Computed values

Crystal	Space group	Method	Remark	Result	expt.
Ca5Bi3O	I4/mcm	r2SCAN+rVV10	metallic, and in good metals electrons carry most of the heat	bulk over shear modulus 2.15; longitudinal sound speed 3.50 km/s; transverse sound speed 1.87 km/s; mean sound speed 2.09 km/s; Debye temperature 205 K; minimum lattice thermal conductivity 0.44 W/(m K)	-
Sc5HfAl6	Immm	r²SCAN	-	resistivity times mean free path along worst axis 26.9 ×10⁻¹⁶ Ω m²	-
KInS2	R-3m	r²SCAN	-	volume 24.0 Å³ per atom	KInS2 (C2/c): volume = 27.91 Å³/atom (diffraction)
Al6P4AsSb	P3m1	GFN1-xTB (tight binding)	without LO-TO splitting	highest zone-center phonon 427 cm⁻¹	-